Simulation summary

## NaK₂PO₄ in I4̄
r²SCAN results
effective mass of electrons in the (001) plane: 0.51 m_0
electron effective mass along the c axis: 0.53 m_0

## Y8As3PS3 in R-3m
r²SCAN results
closest Y–P contact distance: 2.77 Å
closest Y–S contact distance: 2.82 Å
closest Y–As contact distance: 2.83 Å

## C7H7BrN2O in P21
r2SCAN+rVV10 results
computed band gap: 3.80 eV

## bilayer with MoSi₂N₄ on top of WSTe
r2SCAN+rVV10 with HSE06 band edges results
remark: this method failed a lab check: barrier for holes
valence band offset ΔEv (positive if lower in the top layer): 1.42 eV

## ordered In₀.₅Ga₁.₅O₃ in R3̄, using the InAl₃O₆ cell parameters
AM05 results
computed band gap: 2.70 eV
measured: In0.5Ga1.5O3 (alloy, monoclinic beta-Ga2O3 type (dominant), C2/m): band gap 4.55 eV (film)

## Ag2CdSiSe2S2 in Fmm2, holes
HSE06 + SOC results
highest power factor normalised by the relaxation time at 300 K: 9.4 ×10¹⁰ W/(m K² s)
highest power factor normalised by the relaxation time at 600 K: 25 ×10¹⁰ W/(m K² s)
highest power factor normalised by the relaxation time at 900 K: 37 ×10¹⁰ W/(m K² s)

## MgGeAs₂(101) (I4̄2d) on top of AgAlSe₂(101) (I4̄2d), fit 3
r2SCAN+rVV10 with dielectric-dependent hybrid r2SCAN band edges results
remark: this method missed its lab check
valence band offset ΔEv (positive if lower in the substrate): 0.70 eV
conduction band offset ΔEc (positive if lower in the substrate): -0.40 eV

## amorphous HfAl2O5, Mo on Al's site, mean over sites
r²SCAN results
remark: the same calculation in HSE06 failed its lab check; a learned potential made the glass
ε(3+/2+) − Ev: 0.97 eV
ε(2+/1+) − Ev: 1.79 eV
ε(1+/0) − Ev: 2.64 eV
ε(0/1-) − Ev: 3.44 eV